Calculated properties

At the r²SCAN level, anti-post-perovskite V$_{3}$PN shows an isochoric heat capacity C$_{V}$ at T = 50 K of 10.5 J/(mol K), an isochoric heat capacity C$_{V}$ at T = 100 K of 40.5 J/(mol K), an isochoric heat capacity C$_{V}$ at T = 200 K of 81.5 J/(mol K), an isochoric heat capacity C$_{V}$ at T = 298 K of 100.5 J/(mol K), an isochoric heat capacity C$_{V}$ at T = 600 K of 117.5 J/(mol K) and an isochoric heat capacity C$_{V}$ at T = 1000 K of 122.0 J/(mol K). At the r²SCAN level, La3 O6 Y1 in R-3, #148 shows an isochoric heat capacity C$_{V}$ at T = 50 K of 38 J/(mol K), an isochoric heat capacity C$_{V}$ at T = 100 K of 103 J/(mol K), an isochoric heat capacity C$_{V}$ at T = 200 K of 181 J/(mol K), an isochoric heat capacity C$_{V}$ at T = 298 K of 213 J/(mol K), an isochoric heat capacity C$_{V}$ at T = 600 K of 239 J/(mol K) and an isochoric heat capacity C$_{V}$ at T = 1000 K of 246 J/(mol K). At the r²SCAN+U level, Ce3(BO3)2Cl3 in P63/m shows an isochoric heat capacity C$_{V}$ at T = 50 K of 67 J/(mol K), an isochoric heat capacity C$_{V}$ at T = 100 K of 150 J/(mol K), an isochoric heat capacity C$_{V}$ at T = 200 K of 224 J/(mol K), an isochoric heat capacity C$_{V}$ at T = 298 K of 262 J/(mol K), an isochoric heat capacity C$_{V}$ at T = 600 K of 312 J/(mol K) and an isochoric heat capacity C$_{V}$ at T = 1000 K of 333 J/(mol K). At the r²SCAN level, spinel ZnSc$_{2}$Se$_{4}$ shows an isochoric heat capacity C$_{V}$ at T = 50 K of 53.2 J/(mol K), an isochoric heat capacity C$_{V}$ at T = 100 K of 114.1 J/(mol K), an isochoric heat capacity C$_{V}$ at T = 200 K of 154.7 J/(mol K), an isochoric heat capacity C$_{V}$ at T = 298 K of 165.2 J/(mol K), an isochoric heat capacity C$_{V}$ at T = 600 K of 172.2 J/(mol K) and an isochoric heat capacity C$_{V}$ at T = 1000 K of 173.6 J/(mol K). According to r²SCAN, Mo1 P1 Zr1 in P-62m, #189 has an isochoric heat capacity C$_{V}$ at T = 50 K of 9.3 J/(mol K), an isochoric heat capacity C$_{V}$ at T = 100 K of 33.6 J/(mol K), an isochoric heat capacity C$_{V}$ at T = 200 K of 58.2 J/(mol K), an isochoric heat capacity C$_{V}$ at T = 298 K of 66.6 J/(mol K), an isochoric heat capacity C$_{V}$ at T = 600 K of 72.6 J/(mol K) and an isochoric heat capacity C$_{V}$ at T = 1000 K of 74.1 J/(mol K). According to r²SCAN+rVV10, C$_{8}$H$_{18}$Cl$_{4}$Si$_{2}$ in P-1, #2 has an isochoric heat capacity C$_{V}$ at T = 50 K of 90 J/(mol K), an isochoric heat capacity C$_{V}$ at T = 100 K of 166 J/(mol K), an isochoric heat capacity C$_{V}$ at T = 200 K of 266 J/(mol K), an isochoric heat capacity C$_{V}$ at T = 298 K of 333 J/(mol K), an isochoric heat capacity C$_{V}$ at T = 600 K of 490 J/(mol K) and an isochoric heat capacity C$_{V}$ at T = 1000 K of 611 J/(mol K). At the r²SCAN level, O4 S1 Te1 in Cc, #9 shows an isochoric heat capacity C$_{V}$ at T = 50 K of 27.0 J/(mol K), an isochoric heat capacity C$_{V}$ at T = 100 K of 54.0 J/(mol K), an isochoric heat capacity C$_{V}$ at T = 200 K of 88.8 J/(mol K), an isochoric heat capacity C$_{V}$ at T = 298 K of 109.2 J/(mol K), an isochoric heat capacity C$_{V}$ at T = 600 K of 135.0 J/(mol K) and an isochoric heat capacity C$_{V}$ at T = 1000 K of 144.0 J/(mol K). At the r²SCAN+rVV10 level, Ba1 Sb3 in C2/m, #12 shows an isochoric heat capacity C$_{V}$ at T = 50 K of 56.4 J/(mol K), an isochoric heat capacity C$_{V}$ at T = 100 K of 83.6 J/(mol K), an isochoric heat capacity C$_{V}$ at T = 200 K of 95.2 J/(mol K), an isochoric heat capacity C$_{V}$ at T = 298 K of 97.6 J/(mol K), an isochoric heat capacity C$_{V}$ at T = 600 K of 99.2 J/(mol K) and an isochoric heat capacity C$_{V}$ at T = 1000 K of 99.6 J/(mol K). According to r²SCAN, α-CdSO4 in Pmn21 has an isochoric heat capacity C$_{V}$ at T = 50 K of 26.4 J/(mol K), an isochoric heat capacity C$_{V}$ at T = 100 K of 52.2 J/(mol K), an isochoric heat capacity C$_{V}$ at T = 200 K of 81.0 J/(mol K), an isochoric heat capacity C$_{V}$ at T = 298 K of 99.6 J/(mol K), an isochoric heat capacity C$_{V}$ at T = 600 K of 129.0 J/(mol K) and an isochoric heat capacity C$_{V}$ at T = 1000 K of 141.0 J/(mol K). Experiment gives it a heat capacity of 99.6 J/(mol K) (298.15 K, calorimetry). According to r²SCAN+rVV10, Cd4BeTe5 in I-4 has an isochoric heat capacity C$_{V}$ at T = 50 K of 119 J/(mol K), an isochoric heat capacity C$_{V}$ at T = 100 K of 186 J/(mol K), an isochoric heat capacity C$_{V}$ at T = 200 K of 225 J/(mol K), an isochoric heat capacity C$_{V}$ at T = 298 K of 237 J/(mol K), an isochoric heat capacity C$_{V}$ at T = 600 K of 246 J/(mol K) and an isochoric heat capacity C$_{V}$ at T = 1000 K of 248 J/(mol K). According to r²SCAN+U, Mn1 O8 Sb2 Sn1 in Cmmm, #65 has an isochoric heat capacity C$_{V}$ at T = 50 K of 26 J/(mol K), an isochoric heat capacity C$_{V}$ at T = 100 K of 85 J/(mol K), an isochoric heat capacity C$_{V}$ at T = 200 K of 174 J/(mol K), an isochoric heat capacity C$_{V}$ at T = 298 K of 223 J/(mol K), an isochoric heat capacity C$_{V}$ at T = 600 K of 276 J/(mol K) and an isochoric heat capacity C$_{V}$ at T = 1000 K of 290 J/(mol K). At the r²SCAN level, CuNb$_{2}$O$_{6}$ (copper niobate) in C2, #5 shows an isochoric heat capacity C$_{V}$ at T = 50 K of 20.7 J/(mol K), an isochoric heat capacity C$_{V}$ at T = 100 K of 66.6 J/(mol K), an isochoric heat capacity C$_{V}$ at T = 200 K of 136.8 J/(mol K), an isochoric heat capacity C$_{V}$ at T = 298 K of 171.9 J/(mol K), an isochoric heat capacity C$_{V}$ at T = 600 K of 207.9 J/(mol K) and an isochoric heat capacity C$_{V}$ at T = 1000 K of 217.8 J/(mol K).